## SrAsS3 in P21/c
r2SCAN+rVV10 results
distance to the convex hull: 0.0 meV atom⁻¹
energy of cohesion: 3.96 eV atom⁻¹
ρ: 3.45 g/cc

## orthorhombic Mo2C in Pnnm
r²SCAN results
one-dimensional r.m.s. amplitude of vibration of molybdenum atoms at 298 K: 0.055 angstrom
one-dimensional r.m.s. amplitude of vibration of carbon atoms at 298 K: 0.063 angstrom

## monoclinic C9H6CrO3 in P21/m, Cr vacancy (VCr)
r2SCAN+rVV10 with HSE06 band edges results
(-1/0) charge transition level above the VBM: 1.56 eV
(-1/0) charge transition level below the CBM: 2.62 eV
(-2/-1) charge transition level above the VBM: 3.49 eV
(-2/-1) charge transition level below the CBM: 0.68 eV

## MnTa2O6 in Pbcn
HSE results
maximum absolute site-projected moment within Mn spheres: 4.25 μB

## Y3Rh2LiIn3 in P-62m
r²SCAN results
mean atomic volume: 21.3 Å^3/atom

## tetragonal TaON in I41md
r²SCAN results
static relative permittivity: 31.8

## NiMnSe2 in P-3m1
r²SCAN results
magnetization M: 0.75 Bohr magnetons per atom

## ZnBeS2 in Cm, electrons
HSE06 with spin–orbit coupling results
thermopower at 600 K for a doping level of 1e+18 cm⁻³: -573 μV/K
thermopower at 600 K for a doping level of 1e+19 cm⁻³: -376 μV/K
thermopower at 600 K for a doping level of 1e+20 cm⁻³: -192 μV/K
thermopower at 600 K for a doping level of 1e+21 cm⁻³: -58 μV/K

## anti-La2O3-type Mg3Sb2, Zn on the Mg site (ZnMg), 2d site at (1/3, 2/3, 0.37), at the chemical potential limit minimizing the defect formation energy
r2SCAN+rVV10 with HSE06 band edges results
formation energy with the Fermi level at midgap: 0.00 eV

## monoclinic C19H13N5O2 in Cc
r2SCAN+rVV10 results
ΔHf: -0.05 eV atom⁻¹

## monoclinic Sr6Ag3N in P21/c
r²SCAN results
intraband plasma frequency: 1.36 eV
Fermi-surface rms average of vF: 2.30 ×10⁵ m/s
ρλ: 67.2 ×10⁻¹⁶ Ω m²
lowest plasma frequency ωp: 1.24 eV
maximum plasma energy ħω_p: 1.44 eV
resistivity × MFP along the best axis: 61.7 ×10⁻¹⁶ Ω m²

## hexagonal DyNi4B in P6/mmm
r²SCAN results
electric field gradient Vzz at B: -0.57 ×10²¹ V/m²
(Vxx − Vyy)/Vzz at the B site: 0.00
B NQCC (absolute value): 0.555 MHz
maximum boron nuclear quadrupole resonance (NQR) frequency: 0.278 MHz

## orthorhombic RbPSe6 in Pca21
vdW-DF2 results
mean atomic volume: 32.6 Å^3/atom
lab value: volume = 28.92 Å³/atom (293 K, diffraction)

## MnInWO6 in P42nm
HSE results
computed Eg (direct): 2.39 eV
computed fundamental gap including spin–orbit effects: 2.34 eV

## cubic Rb2CuSbCl6 in Fm-3m
r2SCAN+rVV10 results
average Bader volume of Rb: 28.7 Å3
average Bader volume of Cu: 11.4 Å3
average Bader volume of Sb: 18.4 Å3
average Bader volume of Cl: 29.9 Å3

## cubic Ba2YAuO6 in Fm-3m
LDA results
computed energy gap: 1.71 eV

## rhombohedral HgGa4As4S in R3m
PET-OMat-S (machine-learned potential) results
bulk modulus B: 56 GPa

## TiTe in P4/nmm
rev-vdW-DF2 results
remark: doubtful: it relaxed to a cell whose proportions differ from the given one's by over 8%
computed energy gap: 0.00 eV

## orthorhombic Ca4RhZn3 in Pmm2
r²SCAN results
electric field gradient Vzz at Rh: 2.73 ×10²¹ V/m²
(Vxx − Vyy)/Vzz at the Rh site: 0.66

## tetragonal Sc2CO in I41/amd, (100) surface plane
r²SCAN results
E_surf: 1.31 J m⁻²

## orthorhombic ScCu6Ga6 in Immm
r²SCAN results
intraband plasma frequency: 5.35 eV
Fermi-surface rms average of vF: 8.09 ×10⁵ m/s
ρλ: 14.5 ×10⁻¹⁶ Ω m²
lowest plasma frequency ωp: 5.07 eV
maximum plasma energy ħω_p: 5.82 eV
resistivity × MFP along the best axis: 11.8 ×10⁻¹⁶ Ω m²

## tetragonal MgHf2Zr in P4mm, (110) surface plane, t_film = 10.9 Å
HSE results
WF: 3.80 eV

## orthorhombic CaB2C2 in Pnnm
r²SCAN results
computed Eg (direct): 0.482 eV

## rhombohedral FrGdTe2 in R-3m
r2SCAN+rVV10 results
me* in the ab plane: 0.49 mₑ
electron effective mass along c: 0.66 mₑ

## monoclinic PtPdTe2Se2 in Pc, (010) surface plane, t_film = 19.6 Å
r²SCAN results
WF: 4.64 eV

## tetragonal BaScMgSn2 in I-4m2
r²SCAN results
reflectivity at 450 nm: 45 %
reflectivity at 550 nm: 41 %
reflectivity at 633 nm: 45 %
reflectivity at 650 nm: 45 %

## cubic BaCl2 in Fm-3m
r2SCAN+rVV10 results
me* (DOS): 2.0 mₑ
effective DOS Nc (T = 300 K): 7.3e+19 cm⁻³
energy distance from the lowest conduction band to the next: 0.43 eV
valence-band hole effective mass: 1.4 mₑ
valence-band density-of-states effective mass: 5.0 mₑ
VB effective density of states at 300 K: 2.8e+20 cm⁻³

## monoclinic Ti3O3N2 in Cm
r²SCAN results
remark: signs depend on the cell's orientation
electro-optic tensor element r62: 5.13 pm/V
electro-optic tensor element r11: 4.23 pm/V
electro-optic tensor element r33: 3.91 pm/V
electro-optic tensor element r53: -3.62 pm/V
electro-optic tensor element r23: 3.01 pm/V
electro-optic tensor element r21: 2.70 pm/V

## monoclinic ZrO2 in P21/c, Mg–Ga defect pair (MgZr–GaZr)
PBE0 results
Eb (Ga_Zr[-1] + Mg_Zr[-2] → (Ga_Zr–Mg_Zr)[-3], energy released on pairing): -0.16 eV

## FeNi3(110)/Cu2SiS3(010)
r2SCAN+rVV10 results
shortest nearest-neighbour distance across the interface: 2.15 angstrom
interfacial dipole shift: -0.84 eV

## Ta3SeBr7 in P3m1
r2SCAN+rVV10 results
distance to the convex hull: 0.0 meV atom⁻¹
energy of cohesion: 4.51 eV atom⁻¹
ρ: 6.95 g/cc
ΔHf (incl. SOC): -1.045 eV atom⁻¹

## hexagonal TiPt3 in P63/mmc
r²SCAN results
electron occupation of the 3d subshell per titanium atom: 2.8
occupied Ti 3d band center relative to the Fermi level: -3.08 eV
electron occupation of the 5d subshell per platinum atom: 8.9
occupied Pt 5d band center relative to the Fermi level: -3.91 eV